compound	volume of the conventional unit cell (experimental) [Å³]
TaB2 (P6/mmm, Z = 1, powder)	26.44
CsNO3 (I (cubic), Pa-3, Z = 8, high-temperature phase, above 154 C)	724.2
Fe3Pt (tetragonal, I4/mmm, 16 atoms per cell)	208.2
Cr (Im-3m, 2 atoms per cell)	23.89
Sm2EuBeO5 (P21/c, 36 atoms per cell, diffraction)	437.5
NaCl (rock salt, Fm-3m, 8 atoms per cell, native rock salt, trace KCl)	178.3
BaPbO3 (cubic perovskite, Pm-3m, Z = 1)	78.02
Nb3Ga2 (P4/mbm, 10 atoms per cell, diffraction)	167.7
EuZnAsF (P4/nmm, 8 atoms per cell, powder)	152.7
Te2AuCl (Cmcm, 16 atoms per cell, diffraction)	418.5
LaPO4 (hexagonal, P6222, 18 atoms per cell)	282.9
PrZnPO (R-3m, hexagonal axes, Z = 6)	427.3
Be (hexagonal, P63/mmc, 2 atoms per cell, 298 K)	16.21
Ba2Mn2Bi2O (P63/mmc, 14 atoms per cell, diffraction)	401.5
Cr2N (P-31m, Z = 3, N sites partially disordered)	89.23
BaAuP (P63/mmc, 6 atoms per cell, diffraction)	151.3
BaBeF4 (Pnma, Z = 4, diffraction)	326.2
ErB2C2 (P4/mbm, 10 atoms per cell, diffraction)	99.72
VB2 (C32, P6/mmm, Z = 1)	23.85
C2H3N5 (P212121, Z = 8, 294 K, diffraction)	848.5
NiMn2O4 (H1_1 (spinel type), Fd-3m, 56 atoms per cell, diffraction)	592.7
LiCoO2 (layered rhombohedral, R-3m, hexagonal axes, 12 atoms per cell)	96.49
C11H10O2 (P21, 46 atoms per cell, 290 K, diffraction)	435.6
LiLaP4O12 (C2/c, 72 atoms per cell, 298 K, diffraction)	899.9
EuH3CSO7 (P41, Z = 4, 296 K, diffraction)	554.1
Hg2Pt (P4/mmm, 3 atoms per cell, diffraction)	63.99
LaNi5 (CaCu5 type, P6/mmm, Z = 1)	86.77
BaCoS2 (Cmme, 16 atoms per cell, diffraction)	373.6
Rb (Im-3m, 2 atoms per cell)	186.2
Ta (bcc, Im-3m, 2 atoms per cell, 298 K)	35.61
Mg2Ba (C14, P63/mmc, 12 atoms per cell)	406.3
LiLa2MoO6 (P21/c, 20 atoms per cell, 295 K, diffraction)	250.7